Compound	Symmetry	System	Method	Remark	Result	experiment
LaSF(001)/Cu2O(110) heterojunction	-	-	r2SCAN+rVV10 with HSE06 band edges	-	hole barrier from the film into the substrate -1.86 eV; electron barrier from the substrate into the film -1.46 eV	-
Ta-W-Co compound Ta3W2Co	P4/mmm	-	r2SCAN	-	lowest zone-center optical phonon frequency (negative if imaginary) 68.18 cm^-1	-
sodium beryllium phosphide (NaBeP)	P4/nmm	(100)-oriented surface, 9.4 Å film	r2SCAN+D4	-	CBM depth below vacuum 2.22 eV	-
Ti2O3F	Pmn21	-	r2SCAN+U	-	net magnetic moment μ 0.17 μB per atom	-
Mg2Au8Ge	Immm	-	r2SCAN	-	5d-projected local density of states at the Fermi level per eV per gold atom 0.078; 4s-projected local density of states at the Fermi level per eV per germanium atom 0.13; 4p-projected local density of states at the Fermi level per eV per germanium atom 0.38	-
ReGaGe	I4mm	-	Boltzmann equation in r2SCAN	-	ratio of maximum to minimum directional lattice thermal conductivity at 300 K from the Boltzmann transport equation with the r2SCAN functional 1.10; lowest directional κL at 300 K (r2SCAN, phonon BTE) 15.16 W m-1 K-1; mean relative phonon linewidth at 300 K (r2SCAN) 0.6 %; BTE-calculated mean phonon thermal conductivity κph at 300 K using the r²SCAN functional 16.18 W m-1 K-1	-
ordered Hf0.5Zr0.5O2	Pc	F_O-V_Hf complex, an ordered alloy	HSE06	F_O–v_Hf can rearrange into a lower defect; v_Hf can rearrange into a lower defect	binding energy of the complex for EF = Ev + Eg/2 (isolated defects minus complex) 1.55 eV; binding energy of the complex for n-type limit, EF = Ec (isolated defects minus complex) 0.96 eV	-
Sc2Hf3Fe2	C2/m	-	r2SCAN	-	elastic constant C11 135 GPa; elastic constant C12 64.4 GPa; elastic constant C13 77.0 GPa; elastic constant C22 153 GPa; elastic constant C23 70.2 GPa; elastic constant C33 143 GPa	-
chromium aluminum gallium carbide (Cr6AlGa2C3)	C2/m	-	r2SCAN	doubtful	net magnetic moment μ 0.54 μB per atom	-
calcium aluminum oxide (CaAl4O7)	C2/c	-	PBE	-	length of lattice vector a 12.968 Å; lattice parameter b 8.962 Å; lattice parameter c 5.493 Å; lattice angle β 106.23 deg	a = 12.886, b = 8.883, c = 5.442 Å (295 K, powder X-ray diffraction, on the paper's own axes)
Ba2CuO2Se	C2/m	-	r2SCAN	-	volume per atom 26.4 A^3/atom	-
ordered CdS0.2Se0.4Te0.4	R3m	-	PET-MAD-S 1.6 (machine-learned potential)	-	lowest zone-center optical phonon frequency (negative if imaginary) 34.45 cm^-1	-
Ca2Co2P2N	C2/m	-	r2SCAN with spin–orbit coupling	-	magnetic polarization J (spin only) 0.18 T	-
WC(11-20) on a LiPb(11-20) substrate	-	-	r2SCAN+rVV10	-	W_sep 2.37 J/m2; minimum atom–atom distance between film and substrate 2.07 Å; Φ(film) − Φ(substrate) 0.96 eV	-
sodium thallium barium bromide (NaTlBa2Br6)	R3	-	PBEsol	-	lowest zone-center optical phonon frequency (negative if imaginary) 33.07 cm^-1; ε∞ (isotropic average) 3.247; direction-averaged n(0) 1.802; extraordinary minus ordinary refractive index -0.024	-
silver copper aluminum selenide (Ag2CuAlSe4)	I-4	-	PET-MAD-S 1.6 (machine-learned potential)	-	K0 57 GPa	-
V2GeC MAX phase	-	-	LAK	-	formation energy from the elements -0.41 eV atom⁻¹	-
holmium copper germanide (Ho2CuGe3)	P3m1	-	r2SCAN	-	crystallographic density Dx 8.58 g/cm^3; energy above the convex hull of competing phases 97 meV per atom; N(EF) 0.31 per eV per atom	-
Mg2GeO4	Fd-3m	Mg_i center, in the growth that favours it most	r2SCAN with HSE06 band edges	further charges may be stable	defect formation energy of the +2 charge state for EF at the valence band edge -1.39 eV; defect formation energy of the +1 charge state for EF at the valence band edge 2.72 eV; defect formation energy of the 0 charge state for EF at the valence band edge 6.43 eV	-
Ga3AsTe2Se	Cm	-	r2SCAN+rVV10	-	formation energy relative to the convex hull 17 meV per atom; cohesive energy 3.30 eV atom⁻¹; crystallographic density Dx 5.41 g/cm^3; spin-orbit-corrected formation energy per atom -0.455 eV atom⁻¹	-
pyrochlore Lu2Ge2O7	-	-	GW (G0W0 from r2SCAN)	-	calculated smallest valence-to-conduction band separation at the same k-point 6.20 eV; quasiparticle renormalization factor Z at the VBM 0.79; renormalisation factor Z at the conduction-band minimum 0.84; calculated SOC-corrected band gap 5.86 eV; calculated Eg^dir (with SOC) 6.00 eV	-
Ta2NbSiC4	P3m1	-	PET-OMAD-S (machine-learned potential)	-	formation energy from the elements 0.05 eV atom⁻¹	-
calcium fluoride (Ca3F7)	C2/m	-	r2SCAN	-	vibrational free energy F_vib at T = 50 K 45 meV per atom; vibrational free energy F_vib at T = 100 K 43 meV per atom; vibrational free energy F_vib at T = 200 K 31 meV per atom; vibrational free energy F_vib at T = 298 K 9 meV per atom; vibrational free energy F_vib at T = 600 K -97 meV per atom; vibrational free energy F_vib at T = 1000 K -297 meV per atom	-
silver cadmium chloride (AgCd5Cl12)	C2/m	-	r2SCAN+rVV10	-	mean Bader atomic volume of silver 16.5 Å³; mean Bader atomic volume of cadmium 15.8 Å³; mean Bader atomic volume of chlorine 28.7 Å³	-
CaH4P2O8	P-1	-	r2SCAN	-	K0 50 GPa	-
Rb2Zn(H2P2O7)2·2H2O	P-1	-	r2SCAN	-	volume per atom 11.9 A^3/atom	-
AlPO4	P2221	-	r2SCAN	-	volume per atom 14.3 A^3/atom	AlPO4 (P3121): volume = 12.86 Å³/atom (diffraction)
KVO2(HPO4)	Pbca	-	r2SCAN with spin–orbit coupling	-	hole-band spin splitting 0.00 meV; linear-in-k valence-band spin-splitting parameter 0.00 eV Å; SOC-induced conduction-band spin splitting 0.00 meV; conduction-band spin-splitting constant α 0.00 eV Å	-
ordered CuIn0.5Al0.5S2	I-42m	Mg_Al center	r2SCAN with HSE06 band edges	-	number of singly occupied orbitals in the 0 charge state 1; number of singly occupied orbitals in the -1 charge state 0.00	-
Nb-Pt-Al compound NbPt3Al2	P4/mmm	-	r2SCAN	-	formation energy from the elements -0.91 eV atom⁻¹	-
Fe4Te3S	P4mm	-	r2SCAN+rVV10 shifted to the HSE06 gap	-	calculated offset of the absorption onset above the band gap 0.02 eV; direct absorption edge (α = 10 μm⁻¹) 1.88 eV; optical absorption coefficient for vertical transitions at a wavelength of 589 nm 26 per μm; η_max of an ideal 0.5 μm thick solar cell (direct transitions only) 27.7 %	-
Al(100) on a PbSe(100) substrate	-	-	r2SCAN+rVV10	-	minimum atom–atom distance between film and substrate 2.72 Å	-